- ScBiTe (space group #129): PET-MAD-S 1.6 (machine-learned potential) atomic volume 27.4 Å³ per atom
- chalcopyrite MgSiAs2 (space group I-42d): DFT-PBEsol atomic volume 23.4 Å³ per atom
- Ba₄Zn₃Ga₅ (space group #187): DFT-r2SCAN atomic volume 28.7 Å³ per atom
- BaCaAsCl (space group #160): r2SCAN+rVV10 atomic volume 31.0 Å³ per atom
- CdSbS₂Br (space group #12): DFT-r2SCAN atomic volume 25.3 Å³ per atom [experiment: volume = 24.56 Å³/atom (293 K, diffraction)]
- Y₄Zr₂As₅P (space group #8): MACE-MPA-0 (machine-learned potential) atomic volume 22.7 Å³ per atom
- Sr₅GeAs₂ (space group #139): DFT-r2SCAN atomic volume 39.8 Å³ per atom
- Bi₃SbS₂Se₄ (space group #6): r2SCAN+D3(BJ) atomic volume 27.6 Å³ per atom
- Cs₂NiBrCl₅ (space group #107), ε_biax = +1.2% in the (001) plane: DFT-r2SCAN atomic volume 30.5 Å³ per atom
- Ag₂CdSiTe₄ (space group #121): r2SCAN+SOC atomic volume 31.6 Å³ per atom
- AgCd2IO6 (space group R3): DFT-r2SCAN atomic volume 13.5 Å³ per atom
- HfIrNiSi₃ (space group #160): PET-OMat-S (machine-learned potential) atomic volume 15.9 Å³ per atom
- Sr₂Ca₂Au₃ (space group #166): DFT-r2SCAN atomic volume 29.1 Å³ per atom
- Ni₅GeO₄(BO₃)₂ (space group #62): r2SCAN+U atomic volume 9.2 Å³ per atom
- Lu2ScAlO6 (space group C2/m): DFT-PBEsol atomic volume 11.0 Å³ per atom
- naquite (iron monosilicide): BLYP atomic volume 11.6 Å³ per atom
- Y₂W₄Ni₃C₃ (space group #15): DFT-r2SCAN atomic volume 13.6 Å³ per atom
- Au₂In₃Sb₂ (space group #42): PET-OMat-S (machine-learned potential) atomic volume 24.3 Å³ per atom
- W3Ti (space group Pmm2): GAM atomic volume 16.2 Å³ per atom
- CrPd₁₄Te (space group #123): DFT-r2SCAN atomic volume 15.2 Å³ per atom
- La₃Rh₄Sn₂ (space group #12): DFT-r2SCAN atomic volume 22.8 Å³ per atom
- C₁₁H₁₂N₄O₃S (space group #2): r2SCAN+rVV10 atomic volume 9.4 Å³ per atom
- strontium orthostannate (space group #64): MACE-MPA-0+D3(BJ) (machine-learned potential) atomic volume 15.0 Å³ per atom
- CaBe2Ge2-type LaPt₂Ge₂: DFT-r2SCAN atomic volume 19.5 Å³ per atom